amorphous Hf60La40 oxynitride with 17% N / r2SCAN+rVV10 (remark: a learned potential made the glass) / electronic dielectric constant 4.83 / zero-frequency dielectric constant 25.0
Hf3NSc (Pmn21) / r2SCAN / plasma frequency 1.92 eV / Fermi velocity vF (rms) 1.93 ×10⁵ m/s / product of electrical resistivity ρ and carrier mean free path λ 28.0 ×10⁻¹⁶ Ω m² / smallest intraband plasma frequency 1.50 eV / ħω_p (max) 2.27 eV / ρλ product along the best axis 20.5 ×10⁻¹⁶ Ω m²
Nb2PtS4Se2 (C2/m), T = 600 K / r2SCAN+rVV10 / median group velocity of heat-carrying phonons along the direction of lowest thermal conductivity 1.1 km s⁻¹ / median lifetime of phonons carrying heat along the worst-conducting direction 34 ps
GeAs2O7 (P-1) / r2SCAN / calculated density 4.26 g/cc / energy above the convex hull of competing phases -17 meV per atom / cohesive energy per atom 4.32 eV atom⁻¹
BaMgSe4Sr2 (Cmcm) / r2SCAN+rVV10 / me*[100] 0.29 mₑ / conduction-band effective mass along b 0.52 mₑ / c-axis electron effective mass 0.72 mₑ
MnO2Rb (100) surface (P-1), terminated by Rb over Rb and Rb / r2SCAN+U / surface relaxation Δz of the outer Rb atoms (relative to the slab center, outward positive) -0.08 Å
MoO3Y (Pnma), uniaxial [001] strain of +2.4% / HSE06 (remark: not the ground state) / theoretical energy gap 1.66 eV
CrRbSe2 (R-3m), moments aligned in the same direction / AM05 / maximum spin magnetic moment on a single atom 2.933 Bohr magnetons
CsH4TlZn (I4mm) / PBEsol / min. optical phonon freq. at Γ (imag. as negative) -387.0 1/cm / mean clamped-ion dielectric constant 7.041 / n_avg (long-wavelength limit, mean over directions) 2.654 / birefringence Δn (ne − no) -0.532
BiInZr (P4/nmm) / r2SCAN+rVV10 / maximum ρλ over the transport axes 27.6 ×10⁻¹⁶ Ω m²
Au2Mg2Pd5 (C2/m) / r2SCAN / maximum ρλ over the transport axes 17.7 ×10⁻¹⁶ Ω m²
GaO6Y3 (Cmc21) / HSE06 / theoretical minimum direct band gap 5.57 eV [experimental value: band gap = 5.49 eV (powder, UV-visible absorption)]
C4H8N2O (P21/c) / r2SCAN+rVV10 / shortest H–N bond length 1.02 Å / shortest C–H bond length 1.09 Å / shortest C–O bond length 1.24 Å / shortest C–N bond length 1.36 Å
Ba3GeIn2Si (Imm2) / r2SCAN / elastic tensor component C11 82.9 GPa / elastic tensor component C12 14.8 GPa / elastic tensor component C13 18.5 GPa / elastic tensor component C22 57.5 GPa / elastic tensor component C23 21.7 GPa / elastic tensor component C33 67.5 GPa
Al4Ca2Ga3Pd (P-4m2) / r2SCAN / bulk modulus B 72 GPa
InNSnY4 (Cmcm) / r2SCAN / maximum ρλ over the transport axes 184 ×10⁻¹⁶ Ω m²